Simulation summary

Q: What does vdW-DF2 give for ZrIr₂Si (space group Cmcm, orthorhombic) (-2.25% biaxial strain in the (010) plane)?
A: The average DOS within approximately ±0.2 eV of the Fermi level is 0.564 states/eV per atom.

Q: What does GAM give for Ag₂TiN₂ (space group P3̄m1, trigonal)?
A: The average DOS within approximately ±0.2 eV of the Fermi level is 0.254 states/eV per atom, the G_VRH is 33.20 GPa, the E_VRH is 90.24 GPa, the elastic constant C11 is 232.6 GPa, the elastic constant C12 is 73.22 GPa and the elastic constant C13 is 52.92 GPa.

Task: estimate the DFT-r2SCAN result for Ni₅Cu (space group P4/mmm, tetragonal).
Answer: average DOS within approximately ±0.2 eV of the Fermi level 1.136 states/eV per atom, spin polarization near the Fermi level -72.57 % and highest spin magnetic moment among all atomic sites 0.783 Bohr magnetons

Task: estimate the optB88-vdW result for LaIr (space group R3̄m, rhombohedral).
Answer: average DOS within approximately ±0.2 eV of the Fermi level 0.900 states/eV per atom

Q: What does DFT-PBEsol give for Ga5N3Sb2 (space group R3m)?
A: The average DOS within approximately ±0.2 eV of the Fermi level is 0.272 states/eV per atom.

Task: estimate the DFT-r2SCAN result for CuInSe₂ (space group R3̄m, rhombohedral) (+3% biaxial strain in the (0001) plane).
Answer: average DOS within approximately ±0.2 eV of the Fermi level 0.452 states/eV per atom, ⟨v_F⟩ 4.087 10⁵ m/s, E_strain 14.32 meV atom⁻¹ and ⟨σ_∥⟩ (tension positive) 3.656 GPa

Q: What does DFT-r2SCAN give for HfTi₂InC (space group P4/mmm, tetragonal)?
A: The average DOS within approximately ±0.2 eV of the Fermi level is 0.696 states/eV per atom.

Q: What does AM05 give for BaPd3Ga2 (space group P6/mmm)?
A: The average DOS within approximately ±0.2 eV of the Fermi level is 0.246 states/eV per atom.

Task: estimate the PBEsol+SOC result for Y2Co5As2 (space group P4/mmm).
Answer: average DOS within approximately ±0.2 eV of the Fermi level 0.765 states/eV per atom, highest spin magnetic moment among all atomic sites 0.616 Bohr magnetons and largest magnitude of the atomic orbital moment μ_L 0.058 Bohr magnetons

Q: What does TASK give for TiVFeCo (space group F-43m) (+1.6% biaxial strain in the (001) plane) (remark: doubtful)?
A: The average DOS within approximately ±0.2 eV of the Fermi level is 0.842 states/eV per atom, the ⟨v_F⟩ is 3.336 10⁵ m/s, the spin polarization near the Fermi level is -25.94 % and the highest spin magnetic moment among all atomic sites is 2.559 Bohr magnetons.

Q: What does vdW-DF3-opt1 give for HfTiOS (space group R3m, rhombohedral)?
A: The average DOS within approximately ±0.2 eV of the Fermi level is 0.484 states/eV per atom and the ⟨v_F⟩ is 3.847 10⁵ m/s.

In experiments on LaFeO3 (orthorhombic perovskite, Pnma), the ordered moment is 4.6 μB (for Fe).
Task: estimate the DFT-PBEsol result for cubic LaFeO₃.
Answer: average DOS within approximately ±0.2 eV of the Fermi level 0.481 states/eV per atom, spin polarization near the Fermi level -62.69 % and highest spin magnetic moment among all atomic sites 2.247 Bohr magnetons

Task: estimate the DFT-PBEsol result for V₆Ga₂C (space group I4/mmm, tetragonal) (+1.5% biaxial strain in the (100) plane, other dimensions held).
Answer: average DOS within approximately ±0.2 eV of the Fermi level 0.845 states/eV per atom, E_strain 6.136 meV atom⁻¹ and ⟨σ_∥⟩ (tension positive) 5.564 GPa

Q: What does DFT-r2SCAN give for Cu₃Ga (space group I4/mmm, tetragonal)?
A: The average DOS within approximately ±0.2 eV of the Fermi level is 0.282 states/eV per atom and the ⟨v_F⟩ is 11.58 10⁵ m/s.

Q: What does DFT-r2SCAN give for Co2AgNi5 (space group P2)?
A: The average DOS within approximately ±0.2 eV of the Fermi level is 0.952 states/eV per atom, the spin polarization near the Fermi level is -71.59 % and the highest spin magnetic moment among all atomic sites is 2.007 Bohr magnetons.

Task: estimate the DFT-HSE06 result for LaAuZn₃ (space group I4mm, tetragonal) (remark: doubtful: it relaxed to a cell whose proportions differ from the given one's by over 8%).
Answer: average DOS within approximately ±0.2 eV of the Fermi level 0.475 states/eV per atom

Task: estimate the DFT-HSE06 result for La₂NiCuC (space group P4/mmm, tetragonal) (remark: doubtful: a missing or small moment may come from starting with too little spin, or none).
Answer: average DOS within approximately ±0.2 eV of the Fermi level 0.670 states/eV per atom

Task: estimate the DFT-PBEsol result for Ti3TaZn2 (space group P-3m1) (on the lattice of Ti3TaSn2).
Answer: average DOS within approximately ±0.2 eV of the Fermi level 1.432 states/eV per atom, directionally averaged bare plasma frequency 2.734 eV, in-plane Drude plasma frequency 2.634 eV, Drude ħω_p (c-axis component) 2.925 eV, product of resistivity and electron mean free path, averaged over directions 13.01 10⁻¹⁶ Ω m² and basal-plane ρλ 14.25 10⁻¹⁶ Ω m²

Task: estimate the DFT-PBEsol result for ordered LaCuAl₀.₅In₀.₅Ga₂ (space group Pmm2, orthorhombic) (-0.75% biaxial strain in the (100) plane).
Answer: average DOS within approximately ±0.2 eV of the Fermi level 0.279 states/eV per atom, E_strain 1.243 meV atom⁻¹ and ⟨σ_∥⟩ (tension positive) -1.348 GPa

Task: estimate the DFT (LDA) result for Mn₅Fe (space group P6̄2m, hexagonal) (+1.12% shear strain between [11-20] and [1-100]).
Answer: average DOS within approximately ±0.2 eV of the Fermi level 1.242 states/eV per atom

Task: estimate the DFT-r2SCAN result for Y₄ScSe₄(110) (space group I4/m, tetragonal) (6.2 Å film).
Answer: average DOS within approximately ±0.2 eV of the Fermi level 0.785 states/eV per atom

Q: What does optB86b-vdW give for CdSb₂ (space group I4₁22, tetragonal)?
A: The average DOS within approximately ±0.2 eV of the Fermi level is 0.145 states/eV per atom.

Q: What does HISS give for Fe3RhPt2 (space group P3m1) (on the lattice of Ru3RhPt2) (remark: doubtful: the cell isn't fully relaxed)?
A: The average DOS within approximately ±0.2 eV of the Fermi level is 0.274 states/eV per atom, the spin polarization near the Fermi level is -11.52 % and the highest spin magnetic moment among all atomic sites is 3.373 Bohr magnetons.

Task: estimate the DFT-r2SCAN result for rock salt LaSb.
Answer: average DOS within approximately ±0.2 eV of the Fermi level 0.075 states/eV per atom